As measured, unstrained Li2CN2 (I4/mmm) has a volume of 11.78 Å³/atom (diffraction). According to DFT (r2SCAN), Li2CN2 (I4/mmm) (-1.5% biaxial strain in the (001) plane) has a volume of 11 Å³ per atom.
At the DFT (r2SCAN) level, Cu2BeGeS4 (I-42m) shows a net moment of 0.0 μB per atom.
According to DFT (r2SCAN), SrPd2Hg (R-3m, #166) has a density of 9.80 g/cm³, a cohesive energy of 3.21 eV/atom and a states at Fermi level of 0.35 per eV per atom.
As measured, YNi5 (P6/mmm) has a density of 7.76 g/cm³ (CaCu5 type, X-ray density from lattice constants). According to DFT (r2SCAN), CaCu5-type YNi5 has a density of 7.99 g/cm³, an energy above competing phases of -36 meV/atom, a cohesive energy of 4.86 eV/atom and a states at Fermi level of 0.72 per eV per atom.